{"compound": "CuZn (110)/RhSi (001)", "method": "r²SCAN+rVV10", "work of separation [J/m²]": 2.62, "work of adhesion (at most twice the metal's surface energy) [J/m²]": 2.62, "contact angle [degrees]": 52, "spacing [Å]": 1.97}
{"compound": "Sc2SbSe", "space_group": "Pmmn", "method": "r²SCAN", "states at Fermi level with spin-orbit coupling [per eV per atom]": 0.44}
{"compound": "double perovskite Sr2SmBiO6", "method": "r²SCAN shifted to the HSE06 gap", "refractive index at 589 nm (perpendicular to the ab plane)": 2.03, "refractive index at 589 nm (along b)": 2.05, "refractive index at 589 nm (along a)": 2.05}
{"compound": "cubic ZrW2O8", "space_group": "P2_13", "method": "B3LYP", "volume [Å³ per atom]": 18, "experiment": "volume 17.44 Å³/atom (diffraction)"}
{"compound": "LiSr3SbO6", "space_group": "R-3c", "method": "r²SCAN", "gap slope with pressure [meV/GPa]": 66.0, "calculated gap slope with log volume [eV]": -6.53, "calculated least direct gap slope with log volume [eV]": -7.16, "hydrostatic bulk modulus [GPa]": 98.9}
{"compound": "Cs2LiNbSe4", "space_group": "Fddd", "method": "r²SCAN+rVV10", "distance to the next valence band [eV]": 0.00}
{"compound": "Co3NiSi8", "space_group": "Pm-3m", "system": "T = 300 K", "method": "r²SCAN", "cubic forces at classical thermal displacements percent of harmonic": 15, "four phonon percent of heat carrying phonons scattering": 4, "tunnelling percent of conductivity": 2}
{"compound": "CaSnB2S6", "space_group": "R-3", "method": "r²SCAN", "bulk modulus [GPa]": 56}
{"compound": "cubic HfO2 (110) deposited on tetragonal InGaP2 (100) [zincblende (110)]", "method": "r²SCAN+rVV10", "work of separation [J/m²]": 0.85, "shortest distance across [Å]": 1.80, "interface dipole [eV]": -0.64}
{"compound": "LiAlTe2", "space_group": "I-42d", "method": "r²SCAN+rVV10", "distance to the next valence band [eV]": 0.11}
{"compound": "NaLi2AuI4", "space_group": "I-42m", "method": "WC", "remark": "without LO-TO splitting", "top optical phonon [cm⁻¹]": 312}
{"compound": "NiPd4Au3", "space_group": "I4/mmm", "method": "r²SCAN", "site moments (Ni) [μB]": 1.22, "site moments (Pd) [μB]": 0.12}
{"compound": "HfIr7", "space_group": "Fm-3m", "system": "193Ir Mössbauer spectroscopy", "method": "r²SCAN", "mean isomer shift against Ir metal [mm/s]": 0.18}
{"compound": "BiMg2VO6", "space_group": "Cmcm", "method": "r²SCAN", "mean electron mass [electron masses]": 1.80}
{"compound": "Ba6SrZr(BO3)6", "space_group": "R-3", "method": "r²SCAN", "gap slope with pressure [meV/GPa]": 35.0, "calculated gap slope with log volume [eV]": -2.38, "calculated least direct gap slope with log volume [eV]": -1.66, "hydrostatic bulk modulus [GPa]": 68.0}
{"compound": "AgTlTe", "space_group": "P-6m2", "method": "GGA-PBEsol", "lowest optical phonon at the zone centre (negative if imaginary) [cm⁻¹]": 14.79}